Crystal; Space group; System; Theory; Remark; Result; experimental value
InGa2Al3P6; P-4m2; at 1.5 GPa; LAK; -; volume 21 A^3/atom; -
(100)-oriented La3BO3N2 surface; Pnma; O-terminated, with O and O beneath; DFT (r2SCAN); -; outward relaxation of surface O atoms relative to the slab center -0.26 Å; -
CdBeTe2; Cm; holes; r²SCAN + spin-orbit coupling; -; "max. power factor/τ (T = 300 K) 5.1 ×10¹⁰ W/(m K² s); max. power factor/τ (T = 600 K) 16 ×10¹⁰ W/(m K² s); max. power factor/τ (T = 900 K) 29 ×10¹⁰ W/(m K² s)"; -
ordered MgGe0.5Si0.5N2; Pmn2_1; -; DFT (r2SCAN); -; "modulus of the germanium nuclear quadrupole coupling e²Qq/h 17.2 MHz; highest Ge NQR frequency 2.76 MHz; V_zz at the Si nucleus -0.99 ×10²¹ V/m²; Si quadrupolar asymmetry parameter η_Q 0.83"; -
NaYbGeO4; Pnma; -; r²SCAN shifted to the HSE06 gap; -; "direct absorption onset at α = 1 μm⁻¹ 5.11 eV; computed energy difference ΔE (absorption onset minus band gap) 0.11 eV; direct absorption onset at α = 10 μm⁻¹ 5.20 eV; direct absorption coefficient at 589 nm 0.00 per μm; ideal PCE at 0.5 μm absorber thickness (direct transitions only) 0.0 %"; -
La3ZnAlS7; P63; Tb on La's site, in the growth that favours it most; r²SCAN with HSE06 band edges; further charges may be stable; midgap formation energy 0.43 eV; -
amorphous Si51Mg49 oxide; -; -; r²SCAN+rVV10; a learned potential made the glass; "mean Born effective charge (BEC) on magnesium atoms 2.03 e; mean Born effective charge (BEC) on oxygen atoms -1.69 e; mean Born effective charge (BEC) on silicon atoms 3.05 e"; -
Pt (111) [Fm-3m]/B6O (0001) [R-3m] interface; -; -; r²SCAN+rVV10; -; "shortest distance across the interface 2.05 Å; interfacial dipole shift 0.325 eV"; -
Ta2Nb3W; Cmmm; -; DFT (r2SCAN); -; "shear modulus of elasticity 47.6 GPa; tensile modulus 132 GPa; ν 0.39; ρ 13 g/cm^3; hydrostatic bulk modulus 203 GPa; elastic anisotropy (universal index) 0.34"; -
Mg4Ag5In; P4/mmm; -; DFT (r2SCAN); -; "shear modulus of elasticity 27.4 GPa; tensile modulus 72.9 GPa; ν 0.33; ρ 6.77 g/cm^3; hydrostatic bulk modulus 71.3 GPa; elastic anisotropy (universal index) 2.6"; -
Fe2Si; P-3m1; dilute Te dopant; DFT (r2SCAN); "it replaces Si; with a chemical potential of -0.39 eV for the replaced atom"; impurity solution energy relative to its pure element 3.12 eV; -
EuB4O7; Pmn2_1; absolute temperature 600 K; DFT (r2SCAN); -; "wavenumber below which modes carry 50% of the heat in a polycrystal with 100 nm grains 225 cm^-1; wavenumber below which modes carry 90% of the heat in a polycrystal with 100 nm grains 657 cm^-1"; -
(100)-oriented Al2IrO6 surface; P4_2/mnm; terminated by 3 O, with Al2Ir beneath; DFT (r2SCAN); -; outward relaxation of surface O atoms relative to the slab center 0.12 Å; -
ordered Cd0.5Zn0.5Te; P-4m2; -; DFT (r2SCAN); -; "temperature coefficient of the valence band edge at 300 K (fixed lattice) 0.13 meV/K; ZPR_v at fixed lattice constants 19 meV; electron–phonon renormalisation of the valence band maximum at 300 K with fixed lattice parameters 50 meV"; -
YNiGa3Al; Cmcm; -; DFT (r2SCAN); -; "number of 4d electrons per yttrium atom in filled states 2.3; barycentre of the filled part of the Y 4d band referenced to the Fermi energy -2.86 eV; number of 3d electrons per nickel atom in filled states 8.9; barycentre of the filled part of the Ni 3d band referenced to the Fermi energy -2.53 eV; number of 4s electrons per gallium atom in filled states 1.1; barycentre of the filled part of the Ga 4s band referenced to the Fermi energy -6.89 eV"; -
Y2Rh4GaGe3; P-4m2; -; DFT (r2SCAN); -; "ε_2^inter(0.5 eV) 70; ε_2^inter(0.75 eV) 49; ε_2^inter(1 eV) 35; ε_2^inter(1.25 eV) 24; ε_2^inter(1.5 eV) 19; ε_2^inter(2 eV) 14"; -
Zr6In2ON; I4/mmm; -; DFT (r2SCAN); -; "unscreened intraband plasma energy 2.64 eV; first (lowest) plasmon energy 15.59 eV; solar energy absorption of an opaque layer 44 %; visible light transmittance of a 10 nm film 19 %; spectral extent of optical hyperbolicity 0.00 eV; mean imaginary part of the interband dielectric function from 800 to 2500 nm 34"; -
BiCuOSe; P4/nmm; -; DFT (r2SCAN); -; "average Bader volume per Bi atom 18.9 Å3; average Bader volume per Cu atom 13.2 Å3; average Bader volume per O atom 12.3 Å3; average Bader volume per Se atom 24.9 Å3"; -
(010)-oriented W2C surface; Pbcn; W2C-terminated, with W2C beneath; DFT (r2SCAN); -; "outward relaxation of surface W atoms relative to the slab center -0.24 Å; outward relaxation of surface C atoms relative to the slab center 0.10 Å"; -
Sm4N2S3; C2/m; -; DFT (r2SCAN); -; volume 23 A^3/atom; volume 22.37 Å³/atom (diffraction)
PtScTaO6; P4_2nm; -; DFT (r2SCAN); -; "mean vibrational wavenumber of the Pt sublattice 202 cm^-1; mean vibrational wavenumber of the Sc sublattice 274 cm^-1; mean vibrational wavenumber of the Ta sublattice 170 cm^-1; mean vibrational wavenumber of the O sublattice 470 cm^-1"; -
Y6CoGa2; P-62m; -; DFT (r2SCAN); -; volume 26 A^3/atom; -
SrVF6; P-1; -; r²SCAN+U; -; "phonon cutoff frequency 720 cm^-1; highest LO phonon frequency at Γ 720 cm^-1; average phonon frequency ⟨ω⟩ 279 cm^-1; θ_D (from mean phonon frequency) 535 K; largest phonon DOS gap 71 cm^-1; zero-point energy 51.9 meV/atom"; -
Ag2CdGeS4; I-4; -; r²SCAN+rVV10; -; "ρ 4.84 g/cm^3; energy above the convex hull of competing phases -7 meV/atom; energy of cohesion 3.43 eV per atom"; Ag2CdGeS4 (orthorhombic): density 4.827 g/cm³ (calculated from X-ray cell)
RbCaI3; Pnma; -; DFT (r2SCAN); -; heat of formation -1.8 eV per atom; -
LuIrSn; P-62m; -; DFT (r2SCAN); metallic, and in good metals electrons carry most of the heat; "Pugh's ratio B/G 2.68; v_l 3.91 km s⁻¹; transverse elastic wave velocity v_t 1.95 km s⁻¹; average elastic wave velocity v_m 2.19 km s⁻¹; Debye temp. 239 K; minimum phonon thermal conductivity 0.59 W/m-K"; -
2H-MoS2; P63/mmc; N on S's site next to a vacancy of Mo; DFT (r2SCAN); "the host may rearrange around N_S–v_Mo(-3); N_S–v_Mo(-3) may not be converged; N_S–v_Mo can rearrange into a lower defect"; pairing energy (energy released on pairing) for N_{S}[-] + V_{Mo}[2-] ⇌ (N_{S}-V_{Mo})[3-] -0.60 eV; -
HgP2; Pna21; -; DFT (r2SCAN); -; "mean vibrational wavenumber of the Hg sublattice 63 cm^-1; mean vibrational wavenumber of the P sublattice 301 cm^-1"; -
MoMnSi; P-62m; -; DFT (r2SCAN); -; "Mo 4d contribution to N(E_F) in states per eV per Mo atom 0.51; Mn 3d contribution to N(E_F) in states per eV per Mn atom 0.36; Si 3p contribution to N(E_F) in states per eV per Si atom 0.062"; -
K2Na4Be2O5; P42/mnm; holes; r²SCAN + spin-orbit coupling; The holes are so heavy that they may hop rather than move in bands, which the calculation assumes; "Seebeck coefficient (1e+18 cm⁻³ doping, 300 K) 806 uV/K; Seebeck coefficient (1e+19 cm⁻³ doping, 300 K) 608 uV/K; Seebeck coefficient (1e+20 cm⁻³ doping, 300 K) 409 uV/K; Seebeck coefficient (1e+21 cm⁻³ doping, 300 K) 205 uV/K"; -
BaAg2 (011) [Imma]/TiB2 (10-11) [P6/mmm] interface; -; -; r²SCAN+rVV10; -; "ideal work of separation (W_sep) 1.61 J/m^2; shortest distance across the interface 2.28 Å; contact potential difference -2.28 eV"; -
PrICl2; P2_1/m; -; r²SCAN+rVV10; -; "hole mass along the a-axis 0.90 m_e; hole effective mass along b 3.3 m_e; m_h* (⊥ ab plane) 41 m_e"; -